We ran r2SCANh on triclinic Cs9In5Si7O26 (P1) and found that its theoretical smallest direct band-gap energy Eg,dir is 1.84 eV, its density ρ is 4.99 g/cm^3 and its energy relative to competing phases is 98 meV/atom.
We ran HSE06 on trigonal SrInBi (P3m1) and found that its theoretical smallest direct band-gap energy Eg,dir is 0.66 eV and its theoretical SOC-corrected band gap is 0.00 eV.
We ran HSE06 on U2O2Cl5 (Cmmm) and found that its theoretical smallest direct band-gap energy Eg,dir is 1.34 eV.
We ran HSE06 on C5H12N2O (C2/c) and found that its theoretical smallest direct band-gap energy Eg,dir is 6.18 eV and its theoretical SOC-corrected band gap is 6.06 eV.
When monoclinic Ag3CrI2F6 (C2/m) is calculated with HSE06, the theoretical smallest direct band-gap energy Eg,dir is 0.35 eV.
When monoclinic CH5ClNO3PZn (P21/c) is calculated with HSE06, the theoretical smallest direct band-gap energy Eg,dir is 6.79 eV and the theoretical SOC-corrected band gap is 6.65 eV.
When orthorhombic SrLaMnFeO6 (Pmma) is calculated with HSE06, the theoretical smallest direct band-gap energy Eg,dir is 2.32 eV.
When Sb2SeS2 (R-3m) is calculated with HSE06, the theoretical smallest direct band-gap energy Eg,dir is 0.88 eV, the theoretical SOC-corrected band gap is 0.76 eV and the theoretical minimum vertical band gap in the presence of SOC is 0.76 eV. In experiments on Sb2SeS2 (alloy, Pnma), the band gap is 1.42 eV (film, optical transmission).
When rhombohedral RaCN2 (R-3m) is calculated with r2SCAN, the theoretical smallest direct band-gap energy Eg,dir is 3.77 eV and the theoretical SOC-corrected band gap is 2.66 eV.
We ran r2SCAN+rVV10 on monoclinic K3NaIn2Br6 (C2/m) and found that its theoretical smallest direct band-gap energy Eg,dir is 3.06 eV.
When trigonal Mg2CdO3 (P-3m1) is calculated with HSE06, the theoretical smallest direct band-gap energy Eg,dir is 3.83 eV.
We ran r2SCAN+rVV10 on trigonal MgTaSbO6 (P321) and found that its theoretical smallest direct band-gap energy Eg,dir is 3.49 eV.
When rhombohedral perovskite CsGeBr3 (structure relaxed with r2SCAN+rVV10) is calculated with an optimally tuned hybrid with spin-orbit coupling, the theoretical smallest direct band-gap energy Eg,dir is 2.11 eV.
We ran r2SCAN on Zn3N2 (Ia-3) and found that its theoretical smallest direct band-gap energy Eg,dir is 0.12 eV. In the lab, Zn3N2 (cubic anti-bixbyite, Ia-3) shows a band gap of 1.2 eV (film, optical transmittance and reflectance).
We ran HSE06 on monoclinic BaFe2Cl8 (C2/c) and found that its theoretical smallest direct band-gap energy Eg,dir is 3.70 eV.
We ran r2SCAN on β-GaO(OH) and found that its theoretical smallest direct band-gap energy Eg,dir is 4.10 eV. When GaO(OH) (α, Pnma) is measured, the optical gap is 5.27 eV (direct allowed transition, sol-gel dip-coated film on quartz, UV-VIS absorption).